r2SCAN+U run on VO2F (Cmm2, #35) finished: volume = 14.1 Å³/atom
r2SCAN run on GaNi3C (R-3m, #166) finished: volume = 10.5 Å³/atom
r2SCAN run on La3Rh7B2 (I4/mmm) finished: volume = 16.9 Å³/atom
r2SCAN+rVV10 run on TaGaIn3Ni8Te8 (P6_3/mmc, #194) finished: volume = 20.1 Å³/atom
PBEsol run on La2Rh4PtBi3 (P-4m2) finished: volume = 21.6 Å³/atom
r2SCAN run on Ni2NdAs2 (P4/nmm, #129) finished: volume = 16.5 Å³/atom; vs measured: volume = 16.15 Å³/atom (diffraction)
r2SCAN run on Co3Ni (Pm-3m), at 3 GPa finished: volume = 10.6 Å³/atom
r2SCAN+D3(BJ) run on Mo2WS5Te (P3m1, #156), (0001)-plane biaxial strain: +1% finished: volume = 19.2 Å³/atom
HSE06 run on Mg6Mo2O9 (P-31m) finished: volume = 9.9 Å³/atom
r2SCAN run on KCaBe2(BO3)2F (P-31c) finished: volume = 10.8 Å³/atom; vs measured: volume = 10.73 Å³/atom (293 K, diffraction)
r2SCAN run on Cd2MgTe3 (P-3m1, #164) finished: volume = 27.7 Å³/atom
r2SCAN run on In7Ni4Y3 (C2/m, #12) finished: volume = 20.1 Å³/atom
HSE06 run on SnPtRhSc (I-4m2, #119) finished: volume = 16.7 Å³/atom
r2SCAN run on ordered AlP0.75As0.25 (P-4m2, #115), (001)-plane biaxial strain: +2% finished: volume = 21.5 Å³/atom
r2SCAN run on AlZnGd3S7 (P6_3, #173) finished: volume = 21.4 Å³/atom
HISS run on HfZr5Rh4Cu2 (I4mm), +4.5% biaxial strain in the (110) plane finished: volume = 17.8 Å³/atom
r2SCAN+rVV10 run on CdBaGeSe4 (Ama2, #40) finished: volume = 29.8 Å³/atom
r2SCAN run on Pb2SO4F2 (C2/c, #15) finished: volume = 14.5 Å³/atom; vs measured: volume = 14.53 Å³/atom (diffraction)
r2SCAN+rVV10 run on MnF3 (Pm-3m, #221) finished: volume = 13.9 Å³/atom; vs measured: MnF3 (C2/c): volume = 12.55 Å³/atom (diffraction)
r2SCAN+rVV10 run on Mg3TeSe2 (Immm, #71) finished: volume = 22.2 Å³/atom
r2SCAN+rVV10 run on Tl2Se (P-3m1, #164) finished: volume = 31.5 Å³/atom
r2SCAN run on AgSrSeF (P4/nmm, #129) finished: volume = 20.2 Å³/atom
LAK run on Na2RbAsF6 (Fm-3m) finished: volume = 19.7 Å³/atom
r2SCAN run on Pd7MnCa2P3 (I-4m2, #119) finished: volume = 16.8 Å³/atom